Computed values

IrBrCl$_{2}$ [C2/m] was studied in r2SCAN+rVV10, where its calculated bandgap energy equals 1.88 eV.
Within DFT-r2SCAN, Mn$_{2}$Os [Cmcm] is found to have a theoretical density of 11.96 g/cm^3, a cohesive energy of 4.86 eV per atom and an electronic DOS g(E$_{F}$) of 0.67 per eV per atom.
KNa2Zn3Sb3 [P-6m2] was studied in DFT-HSE06, where its calculated minimum vertical gap between the valence and conduction bands equals 1.44 eV.
HfScN$_{2}$ [P4/mmm] was studied in SCAN, where its N(E) within ~0.4 eV of E$_{F}$ equals 0.192 states/eV per atom.
OsAs2 [Pnnm] (on the lattice of FeAs2) was studied in rSCAN, where its CBM effective mass equals 0.56 m0.
Within DFT-r2SCAN, titanium orthosilicate (TiSiO$_{4}$) [C2/m] (-1.5% [010] uniaxial strain) is found to have a reciprocal of the direction-averaged inverse hole effective mass of 2.004 m0, an E(ε) − E(0) of 2.309 meV atom⁻¹ and a uniaxial normal stress (compression negative) of -4.591 GPa.
α-beryllium hydride [Ibam] was studied in DFT-r2SCAN, where its magnetic moment per atom equals 0.00 μB per atom.
Gd2Ru2In [Immm] was studied in DFT-r2SCAN, where its bulk modulus K equals 103 GPa.
S$_{2}$O$_{3}$Cl$_{3}$ [C2] was studied in r2SCAN+D4, where its formation energy from the elements equals -0.65 eV per atom.
Within PET-OMAD-S (machine-learned potential), alpha-Ti [P63/mmc] (at 15 GPa) (remark: without LO-TO splitting) is found to have a highest phonon wavenumber at q = 0 (without LO–TO splitting) of 292 cm-1.
W$_{2}$Al$_{3}$ [I4/mmm] was studied in DFT-PBEsol (remark: without LO-TO splitting), where its highest phonon wavenumber at q = 0 (without LO–TO splitting) equals 356 cm-1.
Within DFT-PBE, ordered Mg$_{0.5}$Hg$_{0.5}$Se$_{0.5}$Te$_{0.5}$ [R3m] (remark: doubtful: the gap is so narrow that the bands may be inverted) is found to have a reciprocal of the direction-averaged inverse hole effective mass of 0.076 m0.
barium digermanide (BaGe$_{2}$) [P-3m1] was studied in DFT-r2SCAN, where its spectral width of the hyperbolic region equals 0.00 eV, its CIELAB chroma equals 4, its lightness in CIE L*a*b* colour space equals 73, its CIELAB a* equals 2, its CIE 1976 colour parameter b* equals -3 and its lowest principal plasma energy equals 1.04 eV.
Within r2SCANh, SrZn2N2 [P-3m1] is found to have a calculated minimum vertical gap between the valence and conduction bands of 1.60 eV and a theoretical density of 6.13 g/cm^3. In the lab, SrZn2N2 (P-3m1) shows a band gap of 1.6 eV (powder).
cubic perovskite lithium barium fluoride was studied in Boltzmann equation in r2SCAN, where its isotropic average of the lattice thermal conductivity at room temperature at the r2SCAN level equals 3.23 W/(m·K).
L21 Ni$_{2}$VGa (double counting: fixed, kelvin: 600) was studied in PBEsol+DMFT at 600 K with a fixed double counting, paramagnetic, where its DMFT-calculated electronic gap of the paramagnet equals 0.0 eV, its DMFT mass renormalization equals 1.4, its DMFT-calculated electronic heat capacity coefficient per f.u. equals 9.8 mJ/(mol K²), its largest screened local moment along one axis from paramagnetic DMFT equals 0.4 Bohr magnetons and its largest instantaneous local magnetic moment along one axis from DMFT equals 1.92 Bohr magnetons.